Task: estimate the r²SCAN result for Sr3Al2NbO9 (01-11) (P-3m1) (Sr3O3 termination above Al2NbO6 and, on the other side, Al2NbO6 termination above Sr3O3).
Answer: surface energy γ̄ (mean of top and bottom surfaces) 1.29 J/m² and mean direction-averaged surface stress (tensile positive) 3.1 N/m

Q: What does r²SCAN+U shifted to the HSE06 gap give for NaCe(CO3)2 (Pmc21)?
A: The zero-frequency electronic refractive index is 1.65, the clamped-ion dielectric permittivity ε(∞) is 2.73, the refractive index at a wavelength of 589 nm is 1.67, the static electronic birefringence is 0.119, the birefringence Δn at 589 nm is 0.123 and the constringence is 71.

Task: estimate the r²SCAN+rVV10 with HSE06 band edges result for the point defect V_Ge in K2GeAs2 (Ibam) (at the chemical potential limit most favorable to the defect).
Answer: defect formation energy ΔHD,q (q = -4, EF = EV) 7.92 eV

Task: estimate the r²SCAN result for Ti3Nb2Mo (P21/m).
Answer: bare Drude plasma energy 3.59 eV, minimum Drude plasma frequency over polarization directions 3.21 eV, position of the lowest plasmon resonance 10.19 eV, Q_LSP (−ε′/ε″) at 633 nm 0.29, solar-weighted absorptance of an optically thick sample 34 % and visible transmittance T_vis at a film thickness of 10 nm 24 %

Q: What does r²SCAN+rVV10 shifted to the HSE06 gap give for Cs4HfS4 (I-42m)?
A: The refractive index perpendicular to the c axis at 589 nm is 1.97 and the refractive index at 589 nm for light polarized along c is 1.98.

Q: What does r²SCAN with independent particles and HSE06's gap, at long wavelengths give for CuAu-ordered Ga2SbAs (gap: HSE06, wavelength: 589, thickness: 500)?
A: The zero-frequency IPA refractive index n(0) is 3.537 and the long-wavelength birefringence in the independent-particle approximation is 0.033.

Q: What does r²SCAN give for BaPt4Si4 (110) (I4/m) (half a layer of Ba termination above Pt)?
A: The out-of-plane displacement of outer barium atoms (positive away from the slab centre) is -0.08 Å.

Q: What does r²SCAN+rVV10 give for Cs2CrNp2S6 (C2/m)?
A: The cohesive energy (E_coh) is 4.69 eV per atom and the density is 5.08 g/cm³.

Task: estimate the r²SCAN+rVV10 result for CsScP2SeS6 (C2).
Answer: conduction-band density-of-states effective mass 1.5 m_0, 300 K effective density of conduction-band states NC 4.8e+19 cm^-3, energy separation to the next conduction band 0.40 eV, effective mass of holes 2.1 m_0, mdh* 3.0 m_0 and valence-band effective DOS at 300 K 1.3e+20 cm^-3

Task: estimate the r²SCAN+rVV10 shifted to the HSE06 gap result for C11H18N4O2S2 (P-1).
Answer: energy at which direct absorption first reaches 1 per micrometre 3.55 eV, computed onset–gap separation (E_onset − E_gap) 0.04 eV, energy at which direct absorption first reaches 10 per micrometre 3.64 eV, direct-transition absorption coefficient α(589 nm) 0.00 per μm and limiting efficiency of a 0.5-micrometre-thick solar cell based on the direct absorption spectrum 1.1 %

Q: What does r²SCAN shifted to the HSE06 gap give for TmMoO4Cl (C2/m)?
A: The zero-frequency electronic refractive index is 1.97, the clamped-ion dielectric permittivity ε(∞) is 3.87, the refractive index at a wavelength of 589 nm is 2.02, the static electronic birefringence is 0.120, the birefringence Δn at 589 nm is 0.132 and the constringence is 28.

Q: What does r²SCAN give for SrRhGe2 (Cmcm)?
A: The magnetic moment per atom is 0.00 μB per atom.

Task: estimate the r²SCAN+rVV10 result for a film of LiI(100) (Fm-3m) on Na3AgO2(110) (Ibam).
Answer: work of separation (WoS) 0.784 J/m², shortest distance across the interface 1.72 Å and interface dipole 1.40 eV

Q: What does r²SCAN+rVV10 give for GeAs4Se8 (F-43m)?
A: The EFG tensor eigenvalue Vzz for Ge is 0.00 ×10²¹ V/m², the EFG tensor eigenvalue Vzz for As is -4.38 ×10²¹ V/m², the (Vxx − Vyy)/Vzz at the As site is 0.00, the magnitude of CQ(As) is 32.9 MHz and the highest ν_NQR(As) is 16.5 MHz.

Q: What does CAM-B3LYP give for Ruddlesden-Popper Sr2HfO4 (I4/mmm)?
A: The computed energy gap is 8.48 eV.

Task: estimate the HSE result for the Hf_La–Ge_La pair in hexagonal La2O3 (P-3m1) (remark: the host may rearrange around Ge_La–Hf_La(-2)).
Answer: binding energy (EF at the CBM, energy released on pairing) -0.03 eV

Q: What does r²SCAN give for Cs3VO(CO3)(O2)2 (Cm) (remark: signs depend on the cell's orientation)?
A: The nonlinear optical coefficient d31 is 2.37 pm/V, the nonlinear optical coefficient d13 is 1.55 pm/V, the nonlinear optical coefficient d11 is 1.26 pm/V, the nonlinear optical coefficient d12 is -1.22 pm/V, the nonlinear optical coefficient d32 is 0.75 pm/V and the nonlinear optical coefficient d33 is 0.30 pm/V.

Task: estimate the BEEF-vdW result for TlAgTe2 (I-4m2).
Answer: formation energy from the elements -0.04 eV per atom
In the lab, it shows a formation enthalpy of -71.51 kJ/mol (298 K, EMF).

Task: estimate the r²SCAN result for FeAl3Si2 (Pbcn).
Answer: signed spin polarisation of the current (majority +, minority −) 0.00 %, smallest principal plasma frequency 2.12 eV, largest plasma energy ħω_p along any direction 3.62 eV, resistivity scaling figure of merit ρ0 × λ 26.3 10⁻¹⁶ Ω m², best-axis resistivity scaling figure of merit ρ0 × λ 16.5 10⁻¹⁶ Ω m² and highest ρλ among the transport axes 38.0 10⁻¹⁶ Ω m²

Q: What does HSE give for holes trapped by the film itself in O-Ti glass (33.3 at.% Ti, balance O) (mean value for the sites sampled) (remark: this method missed its lab check; a learned potential made the glass)?
A: The ε_vert(+1→0) − E_VBM is 2.78 eV and the energy separation from the vertical +1 → 0 level up to the conduction band edge is 1.46 eV.

Task: estimate the r²SCAN result for Ca3InP3 (Pnma).
Answer: averaged Ca self-IFC 74 N/m, averaged In self-IFC 135 N/m and averaged P self-IFC 106 N/m

Task: estimate the r²SCAN result for NdNi2In (Pmma).
Answer: mean Bader effective charge QB of Nd 1.37 e, mean Bader effective charge QB of Ni -0.48 e and mean Bader effective charge QB of In -0.40 e

Task: estimate the HSE result for Mg2CrV3O11 (P-1).
Answer: computed min. direct gap 3.73 eV

Task: estimate the r²SCAN result for Pd6PtIn2 (Fmmm).
Answer: bare Drude plasma energy 5.74 eV, minimum Drude plasma frequency over polarization directions 5.41 eV, Q_LSP (−ε′/ε″) at 633 nm 0.57, solar-weighted absorptance of an optically thick sample 34 %, visible transmittance T_vis at a film thickness of 10 nm 29 % and width of the hyperbolic frequency range 0.00 eV